First-principles data

Task: estimate the DFT-LDA result for MnBBiO (Pmc21).
Answer: net moment 0.00 μB/atom

Task: estimate the hybrid DFT (HSE06) result for Ba2Co(BO3)2 (C2/m).
Answer: computed least direct gap 4.63 eV

Q: What does r²SCAN+rVV10 give for phosphorus (P-3m1)?
A: The gap slope with pressure is -504 meV/GPa, the computed gap slope with log volume is 8.82 eV, the computed least direct gap slope with log volume is 1.51 eV and the hydrostatic bulk modulus is 17.5 GPa.
As measured, P (red) has a bulk modulus of 10.9 GPa (298 K).

Task: estimate the r²SCAN+U result for BaSr2FeO5 (Immm) (remark: has imaginary modes; may be too low, without LO-TO splitting).
Answer: highest phonon frequency 539 cm-1

Q: What does SevenNet-l3i5 (machine-learned potential) give for LaYRu2Ge2Si4 (Amm2) (remark: without LO-TO splitting)?
A: The top optical phonon is 431 cm-1.

Q: What does DFT (r2SCAN) give for Na2CaPbF8 (Pmmm)?
A: The mean electron mass is 1.20 m_e.

Q: What does r²SCAN with HSE06 band edges give for K on Ba's site in Ba2Mg3F10 (C2/m) (site 4i at 0.11 0 0.72) (remark: further charges may be stable)?
A: The zero phonon line (electron capture at charge 0) is 6.96 eV, the relaxation energy (electron capture at charge 0) is 2.79 eV, the mean phonon energy (electron capture at charge 0) is 52 meV, the lower bound on the Huang Rhys factor (electron capture at charge 0) is 53.8, the classical barrier to nonradiative capture (electron capture at charge 0) is 1.56 eV and the emission peak if radiative (electron capture at charge 0) is 4.17 eV.

Task: estimate the DFT (r2SCAN) result for MgB2C2 (Pnnm) (remark: without LO-TO splitting).
Answer: top optical phonon 1164 cm-1

Task: estimate the DFT (r2SCAN) result for Y3RuSn3 (C2/m).
Answer: net spin moment (with spin-orbit coupling) 0.36 μB per formula unit

Q: What does DFT (r2SCAN) give for monoclinic NiCo2Se4?
A: The elastic constant (C44) is 62.5 GPa, the elastic constant (C55) is 47.0 GPa, the elastic constant (C66) is 37.7 GPa, the elastic constant (C15) is -16.5 GPa, the elastic constant (C25) is 6.9 GPa and the elastic constant (C35) is -8.1 GPa.

Task: estimate the DFT (r2SCAN) result for BaOsGa3 (Pm-3m).
Answer: reflectance (450 nm) 43 %, reflectance (550 nm) 39 %, reflectance (633 nm) 37 % and reflectance (650 nm) 36 %

Q: What does r²SCAN+rVV10 give for C15H14BrNO4 (P1)?
A: The energy above hull is 239 meV/atom, the cohesive energy is 4.99 eV/atom and the density is 1.78 g/cm³.

Q: What does r²SCAN with HSE06 band edges give for Ag on the Cu site (AgCu) in AgCuGeSe3 (Cc) (in the growth environment that most promotes this defect)?
A: The formation energy with Fermi level in mid gap is 0.13 eV.

Q: What does DFT (r2SCAN) give for anti-K2NiF4-type Ca4Bi2O (elements: metals) (remark: another defect is cheaper)?
A: The energy of the cheapest swap of two unlike atoms is 7.08 eV.

Q: What does r²SCAN with HSE06 band edges give for a LaS/6H-SiC(000-1) stack (remark: this method failed its lab check)?
A: The electron barrier is 1.99 eV and the hole barrier is 0.91 eV.

Q: What does DFT (r2SCAN) give for Zr3O (C2/m)?
A: The volume is 18.0 Å³/atom.
In experiments on Zr3O (R-3c), the volume is 17.83 Å³/atom (diffraction).

Task: estimate the r²SCAN+rVV10 with HSE06 band edges result for Cu2ZnGeS4(001) deposited on polar orthorhombic ZrO2(100).
Answer: valence offset (film less substrate) 3.42 eV and conduction offset (film less substrate) -0.422 eV

Q: What does DFT (r2SCAN) give for ilmenite-type potassium metaantimonate (temperature: 300 K)?
A: The frequency below which heat is carried in 100 nm grains (50%) is 75 cm-1 and the frequency below which heat is carried in 100 nm grains (90%) is 277 cm-1.

Q: What does DFT (r2SCAN) give for Sr2MgPd4Ge3 (P-4m2)?
A: The plasma frequency is 4.49 eV, the rms Fermi velocity is 5.46 ×10⁵ m/s, the resistivity times mean free path is 14.0 ×10⁻¹⁶ Ω m², the lowest plasma frequency is 3.64 eV, the highest plasma frequency is 4.86 eV and the resistivity times mean free path along best axis is 11.6 ×10⁻¹⁶ Ω m².

Task: estimate the DFT (r2SCAN) result for Ba2Ca3Al3Ge4 (P-62m).
Answer: field gradient Vzz (Ba) 0.74 ×10²¹ V/m², field gradient's asymmetry (Ba) 0.00, quadrupole coupling size (Ba) 4.21 MHz, highest NQR line (Ba) 2.11 MHz, field gradient Vzz (Ca) -0.66 ×10²¹ V/m² and field gradient's asymmetry (Ca) 0.04

Task: estimate the DFT (r2SCAN) result for Pt2Sc2O7 (Fd-3m) (temperature: 300 K).
Answer: cubic forces at classical thermal displacements percent of harmonic 12, four phonon percent of heat carrying phonons scattering 5 and tunnelling percent of conductivity 3

Task: estimate the r²SCAN+D3(BJ) result for TiPtS2Se2 (P-3m1) (P = 3 GPa).
Answer: lowest optical phonon at the zone centre (negative if imaginary) 45.68 cm⁻¹

Q: What does DFT (r2SCAN) give for Ti4AlPN2 (P-6m2)?
A: The electrons per atom (filled shells, Ti 3d) is 2.8, the band centre from the Fermi level (filled shells, Ti 3d) is -2.79 eV, the electrons per atom (filled shells, Al 3p) is 2.3, the band centre from the Fermi level (filled shells, Al 3p) is -2.85 eV, the electrons per atom (filled shells, P 3p) is 3.7 and the band centre from the Fermi level (filled shells, P 3p) is -3.93 eV.

Task: estimate the HISS result for ordered In0.4Al0.6N (R3m).
Answer: computed widest gap near the Fermi level 2.854 eV and computed gap between filled and empty levels 2.854 eV